Computed values

| formula | space group | system | functional | remark | result | experimental value |
|---|---|---|---|---|---|---|
| MgGa2 | Cmmm | - | DFT-r2SCAN | - | distance to the convex hull 83 meV per atom; atomisation energy per atom 2.53 eV per atom; density of states at the Fermi energy 0.33 per eV per atom; γ_band 2.31 mJ/(mol K²); crystal density 5.02 g/cc | - |
| TaMoRh6 | P-6m2 | - | DFT-r2SCAN | - | distance to the convex hull 7 meV per atom; atomisation energy per atom 6.23 eV per atom; density of states at the Fermi energy 0.60 per eV per atom; γ_band 11.36 mJ/(mol K²); crystal density 13.06 g/cc; E_form (SOC) -0.448 eV per atom | - |
| NbAs | I41md | - | PET-OMAD-S (machine-learned potential) | - | mean coefficient of linear thermal expansion at T = 300 K 7.530 ppm/K; Grüneisen parameter at 300 K 1.553; isobaric heat capacity C_p at T = 300 K 46.56 J/(mol K); entropy at 298.15 K 57.62 J/(mol K) | heat capacity = 46.08 J/(mol K) (Weyl semimetal phase, single crystal, 300 K, thermal relaxation calorimetry) |
| Sc2YN3 | Pmmn | - | DFT-r2SCAN | - | wavenumber of the lowest-lying optical phonon at the Brillouin zone centre (negative if imaginary) 126.0 1/cm; mean coefficient of linear thermal expansion at T = 300 K 8.340 ppm/K; Grüneisen parameter at 300 K 1.871; isobaric heat capacity C_p at T = 300 K 119.46 J/(mol K); entropy at 298.15 K 106.98 J/(mol K) | - |
| Sr2Ir2In3Sn | Cm | - | DFT-r2SCAN | - | distance to the convex hull 0.0 meV per atom; atomisation energy per atom 4.09 eV per atom; density of states at the Fermi energy 0.44 per eV per atom; γ_band 8.40 mJ/(mol K²); crystal density 8.73 g/cc; E_form (SOC) -0.543 eV per atom | - |
| WNi4Al3 | I4/mmm | - | PBEsol+DMFT | - | coefficient of the T-linear term in the electronic heat capacity 11.632 mJ/(mol K²) | - |
| Rh3Pd | P4/mmm | - | DFT-r2SCAN | - | distance to the convex hull 50 meV per atom; atomisation energy per atom 5.06 eV per atom; density of states at the Fermi energy 1.44 per eV per atom; γ_band 13.60 mJ/(mol K²); crystal density 12.29 g/cc | - |
| FeSi | Pm-3m | at 3 GPa | DFT-r2SCAN | - | mean coefficient of linear thermal expansion at T = 300 K 7.864 ppm/K; Grüneisen parameter at 300 K 1.972; isobaric heat capacity C_p at T = 300 K 41.74 J/(mol K); entropy at 298.15 K 35.90 J/(mol K) | FeSi (P213) at ambient pressure: linear thermal expansion coefficient = 12.7 10⁻⁶/K (293 to 1343 K), heat capacity = 11.4 cal/(mol K) (298 K), standard entropy = 44.7 J/(mol K) (298 K) |
| IrGa5 | I4/mcm | - | DFT-r2SCAN | - | distance to the convex hull 2 meV per atom; atomisation energy per atom 3.84 eV per atom; density of states at the Fermi energy 0.32 per eV per atom; γ_band 4.56 mJ/(mol K²); crystal density 8.87 g/cc; E_form (SOC) -0.281 eV per atom | - |
| MgCd2S2Se | Imm2 | - | PET-OMAD-S (machine-learned potential) | - | wavenumber of the lowest-lying optical phonon at the Brillouin zone centre (negative if imaginary) 48.29 1/cm; mean coefficient of linear thermal expansion at T = 300 K 3.292 ppm/K; Grüneisen parameter at 300 K 0.358; isobaric heat capacity C_p at T = 300 K 138.90 J/(mol K); entropy at 298.15 K 215.82 J/(mol K) | - |
| Rb6Si2O7 | P21/c | - | DFT-r2SCAN | - | phonon entropy at 50 K 68 J/(mol K); phonon entropy at 100 K 176 J/(mol K); phonon entropy at 200 K 334 J/(mol K); phonon entropy at 298 K 446 J/(mol K); phonon entropy at 600 K 674 J/(mol K); phonon entropy at 1000 K 856 J/(mol K) | - |
| Mo4AlSn | I422 | - | PBEsol+DMFT | - | coefficient of the T-linear term in the electronic heat capacity 15.708 mJ/(mol K²) | - |
| Hf3Ni2Ru | P4/mmm | - | DFT-r2SCAN | - | distance to the convex hull 90 meV per atom; atomisation energy per atom 6.31 eV per atom; density of states at the Fermi energy 0.64 per eV per atom; γ_band 9.00 mJ/(mol K²); crystal density 12.89 g/cc; E_form (SOC) -0.541 eV per atom | - |
| Pt4NiAg | P4/mmm | (101) surface, 10.7 Å film | PBEsol+DMFT | - | coefficient of the T-linear term in the electronic heat capacity 30.768 mJ/(mol K²) | - |
| Pd6In2Bi | P-62m | - | DFT-r2SCAN | - | distance to the convex hull 85 meV per atom; atomisation energy per atom 3.91 eV per atom; density of states at the Fermi energy 0.36 per eV per atom; γ_band 7.65 mJ/(mol K²); crystal density 11.36 g/cc; E_form (SOC) -0.372 eV per atom | - |
| Sn2PbSiO8 | Cmmm | - | DFT-r2SCAN | - | wavenumber of the lowest-lying optical phonon at the Brillouin zone centre (negative if imaginary) 94.94 1/cm; mean coefficient of linear thermal expansion at T = 300 K 4.025 ppm/K; Grüneisen parameter at 300 K 0.933; isobaric heat capacity C_p at T = 300 K 217.1 J/(mol K); entropy at 298.15 K 202.0 J/(mol K) | - |
| Ti2Fe3Al | P4/mmm | in the V2Fe3Al lattice | PBEsol+DMFT | - | coefficient of the T-linear term in the electronic heat capacity 13.896 mJ/(mol K²) | - |
| Cr2AlB | P63/mmc | - | PBEsol+DMFT | - | coefficient of the T-linear term in the electronic heat capacity 14.280 mJ/(mol K²) | - |
| ScZn11Al | C2/m | - | DFT-r2SCAN | - | distance to the convex hull 11 meV per atom; atomisation energy per atom 1.98 eV per atom; density of states at the Fermi energy 0.23 per eV per atom; γ_band 7.0 mJ/(mol K²); crystal density 6.79 g/cc | - |
| Zr4Co3Rh3Ni6 | Fmmm | - | PBEsol+DMFT | - | coefficient of the T-linear term in the electronic heat capacity 99.41 mJ/(mol K²) | - |
| VW14Mo | Cmmm | - | DFT-r2SCAN | - | distance to the convex hull 0.0 meV per atom; atomisation energy per atom 7.64 eV per atom; density of states at the Fermi energy 0.35 per eV per atom; γ_band 13.3 mJ/(mol K²); crystal density 17.96 g/cc; E_form (SOC) -0.028 eV per atom | - |
| Ca3Pd4Sb2 | C2/m | - | DFT-r2SCAN | - | distance to the convex hull 59 meV per atom; atomisation energy per atom 3.94 eV per atom; density of states at the Fermi energy 0.22 per eV per atom; γ_band 4.59 mJ/(mol K²); crystal density 6.44 g/cc; E_form (SOC) -0.850 eV per atom | - |
| non-crystalline Sn0.45In0.35Zr0.14Ge0.06Ox | - | - | r2SCAN+rVV10 | a learned potential made the glass | vibrational entropy at 300 K 2.44 k_B per atom; zero-point vibrational energy (ZPVE) 66.8 meV per atom | - |
| Zr2AgAu | Pmma | - | DFT-r2SCAN | - | distance to the convex hull 0.0 meV per atom; atomisation energy per atom 4.79 eV per atom; density of states at the Fermi energy 0.54 per eV per atom; γ_band 5.08 mJ/(mol K²); crystal density 10.15 g/cc; E_form (SOC) -0.385 eV per atom | - |